With SevenNet-l3i5 (machine-learned potential), we obtain for Sr2YO3 (P-3m1, No. 164) (ordering with P3m1 symmetry, 17% of pairs unlike) a ΔHf of -2.72 eV atom⁻¹.
With r²SCAN+D3(BJ), we obtain for CaPdCl6 (R-3m, No. 166) a ρ of 2.663 g/cm^3, a ⟨dNN⟩ of 2.383 Å, a c of 6.791 Å and a ⟨dNN⟩ (Ca site, 6-fold coordination) of 2.766 Å.
With r²SCAN+D3(BJ), we obtain for tolovkite (IrSbS) (P213) an atomic volume of 18.4 Å^3/atom. Measurements on IrSbS (Pca21) find a volume of 18.23 Å³/atom (diffraction).
Calculations on K6TeO6 (R-3, No. 148) with DFT-r2SCAN yield a ΔHf of -1.52 eV atom⁻¹.
Calculations on CaFeC (P4/nmm, No. 129) with DFT-PBEsol yield a DOS within ~0.2 eV of EF of 0.631 states/eV per atom.
Calculations on TiSe (P-6m2, No. 187) with PET-OMat-S (machine-learned potential) (remark: without LO-TO splitting) yield a highest phonon wavenumber at q = 0 (without LO–TO splitting) of 277 cm^-1.
Calculations on C2H12MoN6O4 (P21/m) with r²SCAN+rVV10 yield an average electron effective mass of 16.00 m₀.
With r²SCAN, for the best-conducting or the mean polarisation, we obtain for Ba3InTa4O12 (Im-3m, No. 229) a lowest plasmon excitation energy (polarization-averaged or polarized along the best-conducting direction) of 1.95 eV.
Calculations on GdPaO4 (R-3m, No. 166) with DFT-r2SCAN yield a valence-band hole effective mass within the ab plane of 4.1 m₀ and a hole effective mass along the c axis of 6.3 m₀.
Calculations on BaNi2Ge (Pmmn, No. 59) with DFT-r2SCAN yield a plasma energy ħω_p of 3.5 eV, a Fermi-surface rms of the electron group velocity of 0.48 ×10⁶ m/s, an ω_log of 12 meV, a root-mean-square phonon energy ħω_2 weighted by electron–phonon coupling of 16 meV, a λ⟨ω²⟩ of 53 meV² and a phonon energy at which the cumulative electron-phonon coupling λ(ω) reaches half its total of 13 meV.
With r²SCAN+U, we obtain for FeTaO4 (Pbcn, No. 60) (T = 300 K) a median mean free path of heat-carrying phonons of 30 nm, a median velocity of the phonons responsible for heat conduction of 2.9 km/s and a median relaxation time τ of the heat carriers of 10 ps.
With DFT-r2SCAN, we obtain for barite-type CsClO4 a frequency of the strongest IR mode of 1079 cm^-1, an integrated IR intensity (strongest peak) of 657 km/mol, a total integrated IR intensity of 2111 km/mol and a maximum polar-mode LO frequency ωLO of 1184 cm^-1.
Calculations on LiIn2VCl5 (Cmc21, No. 36) with r²SCAN+U+rVV10 yield a depth of the other spin channel's band edge below the valence band maximum of 0.53 eV and a spin splitting between the conduction band edges of 0.00 eV.
Calculations on the Si_B defect in NaB3 (P4/mbm, No. 127) with the study of a defect (r²SCAN, against HSE06's band edges) yield a defect formation energy at mid-gap under the most favorable growth conditions of 1.85 eV and a defect formation energy E_f (most stable site, EF at mid-gap, growth conditions favoring the defect) of 1.85 eV.
Calculations on Hg3CrO2F6 (R-3m, No. 166) with r²SCAN+U+rVV10 yield a magnetic moment per atom of 0.17 Bohr magnetons per atom.
With DFT-r2SCAN, we obtain for tetragonal Sr2ZnMoO6 an average electron effective mass of 2.00 m₀.